Computed values

According to HSE, a (0 0 1)-oriented CaBiO3 surface (P2_1/c) (CaO termination above CaO, from the bulk band edges) has a CBM depth below vacuum of 2.92 eV.
According to r²SCAN, Ga2O3 (Cc) has a G of 27.2 GPa and an elastic modulus (E) of 70 GPa. In experiments on Ga2O3 (β, C2/m), the shear modulus is 88 GPa (Voigt average from measured single-crystal stiffnesses) and the Young's modulus is 261 GPa (single crystal, nanomechanical resonators).
At the HSE level, Ba2AlZrS5 (Cmc21) shows a theoretical VBM–CBM gap of 0.00 eV.
According to r²SCAN, Nb3Ni2Pt3 (Immm) has an imaginary dielectric function ε2 (interband only) at 3 eV of 19 and an imaginary dielectric function ε2 (interband only) at 5 eV of 11.
At the r²SCAN level, TiPdZn2 (F-43m) (remark: metallic, and in good metals electrons carry most of the heat) shows a carrier thermal conductivity at 300 K according to the Wiedemann–Franz law of 16 W m⁻¹ K⁻¹, a K/μ of 3.93, a P-wave velocity VP of 4.86 km s⁻¹, a speed of sound (transverse waves) of 2.12 km s⁻¹, a mean sound velocity vm of 2.39 km s⁻¹, a Debye temperature TD of 292 K and a theoretical minimum κL of 0.85 W m⁻¹ K⁻¹.
According to r²SCAN+rVV10, a Cu(100)/Ba2ZnN2(001) junction has a minimum interfacial distance of 1.93 Å and an interface dipole (ID) of 3.06 eV.
According to LDA+U, NaAlMo2O8 (P-3m1) (remark: doubtful) has a CBM effective mass of 2.50 m0.
According to r²SCAN, Ni3Pd7 (C2/m) has a fractional change in magnetic moment per fractional change in volume of 0.33 and a bulk modulus B of 175 GPa.
According to r²SCAN, Nb4Ir5Ga (Pmmm) has a plasma energy ħω_p of 5.73 eV, a Fermi velocity vF (rms) of 5.40 ×10⁵ m/s, a figure of merit ρ0λ of 8.79 ×10⁻¹⁶ Ω m², a lowest Drude plasma frequency of 3.61 eV, a maximum Drude plasma frequency of 6.93 eV and a ρ0λ along the best axis of 6.09 ×10⁻¹⁶ Ω m².
According to PET-OMat-S+D3(BJ) (machine-learned potential), BiSeI (P21/m) has an average volume per atom of 34.6 Å^3/atom. When BiSeI (Pnma) is measured, the volume is 32.34 Å³/atom (293 K, diffraction).
At the r²SCAN level, LaNbMnGe2 (I-4m2) shows a net magnetic moment μ of 0.55 Bohr magnetons per atom.
According to r²SCAN+U+rVV10 shifted to the HSE06 gap, Ag3WCl8 (C222) has a refractive index at 589 nm for light polarized along a of 2.29, an index of refraction for b-polarized light (589 nm) of 2.32 and a refractive index nc at 589 nm of 2.38.
At the r²SCAN level, Ba3AuIn3Ge2 (P-62m) shows a reflectivity at 450 nm of 60 %, a reflectivity at 550 nm of 55 %, a reflectivity at 633 nm of 60 % and a reflectivity at 650 nm of 60 %.
According to r²SCAN, Cu3GaO6 (R-3m) has a heat of formation of -0.84 eV per atom.
According to r²SCAN, Pb6(BAs4O16)(AsO4) (P-4) has an electronic part of the relative permittivity (εel) of 3.80, an index of refraction (n) of 1.95, an optical anisotropy Δn of 0.009, a reflectivity below the band gap of 0.103, an electronic part of the polarisability (αel) of 58.6 Å³ per formula unit and a highest polar longitudinal optical phonon frequency of 1009 cm^-1.
At the r²SCAN+U level, CoPdP2O7 (C2) shows a me* (26° from c*) of 1.3 m0 and an electron mass parallel to the b-axis of 2.2 m0.
At the HSE level, MoP2O7 (C2/c) shows a largest magnitude of the magnetisation integrated over one Mo-centred atomic sphere of 1.11 μ_B.
According to PET-OMat-S (machine-learned potential), MoIr2Zn (P4/mmm) has a lowest Γ-point phonon frequency excluding acoustic modes (imaginary reported as negative) of 102.6 cm^-1.
According to r²SCAN, indium oxyhydroxide (Pmn2_1) has an effective hole mass along the crystallographic c axis of 1.4 m0, a mh* (∥ a) of 4.5 m0 and a m*h,b of 6.7 m0.
At the HSE level, TlClO3 (R3m) shows a theoretical VBM–CBM gap of 5.66 eV.
According to r²SCAN+rVV10, C7H6Cl2OS (P2_12_12_1) has an average QTAIM charge of C of -0.03 e, an average QTAIM charge of H of 0.11 e, an average QTAIM charge of O of -1.34 e, an average QTAIM charge of S of 1.38 e and an average QTAIM charge of Cl of -0.25 e.
According to r²SCAN, Sn3GeO8 (Immm) (300 K) has an upper cut-off frequency enclosing 50% of the integrated spectral thermal conductivity κ(ω) of 94 cm^-1 and an upper cut-off frequency enclosing 90% of the integrated spectral thermal conductivity κ(ω) of 225 cm^-1.
At the r²SCAN+rVV10 level, Hf4TiSe5Te5 (P3m1) shows a density of 7.256 g/cc, a ⟨dNN⟩ of 2.730 Å, a lattice parameter a of 3.817 Å, a c of 32.55 Å and a mean bond length between the Ti site and its 6 nearest neighbours of 2.696 Å.
According to r²SCAN with HSE06 band edges, copper on the magnesium site (Cu_Mg) in beta-magnesium diphosphate (C2/m) (optimal growth conditions for forming the defect) has a charge-state 0 formation energy (EF at the VB maximum) of 0.31 eV and a charge-state -1 formation energy (EF at the VB maximum) of 4.38 eV.
According to r²SCAN, Mg3MnPd4 (P4/mmm) has a heat of formation of -0.66 eV per atom.
According to PET-OMat (a learned potential that was trained on PBE), at its own relaxed structure and not DFT's, full-Heusler Ru2MnSi has an average volume per atom of 12.9 Å^3/atom.
At the r²SCAN+U+rVV10 level, C12H18Co3N4O18 (P-1) shows an electron density-of-states effective mass of 8.3 m0, a 300 K effective density of conduction-band states NC of 6e+20 cm⁻³, an energy separation to the next conduction band of the same spin of 0.08 eV, an energy separation to the opposite-spin conduction band minimum of 0.01 eV, a mh of 12 m0 and a m*_DOS,h of 7.0 m0.
According to r²SCAN, Gd6MoO12 (R-3) has a net magnetic moment μ of 0.00 Bohr magnetons per atom.
According to r²SCAN, Ba2LaAsO6 (Fm-3m) (600 K) has a wavenumber below which modes carry 50% of the heat in a polycrystal with 100 nm grains of 101 cm^-1 and a wavenumber below which modes carry 90% of the heat in a polycrystal with 100 nm grains of 290 cm^-1.
At the r²SCAN+rVV10 shifted to the HSE06 gap level, SrSe2F10 (C2/c) shows a n(0) of 1.63, an electronic part of the relative permittivity (εel) of 2.66, a refractive index at 589 nm of 1.65, a birefringence Δn at long wavelengths of 0.111, a birefringence at 589 nm of 0.118 and a constringence of 51.
At the HSE06+BSE level, NaCaCoH6 (F-43m) shows an index of refraction at 589 nm (excitons included) of 1.984.
At the evGW0@r²SCAN level, Si5Ge4Sn (Imm2) (P = 6 GPa) shows a theoretical minimum direct band gap of 0.479 eV.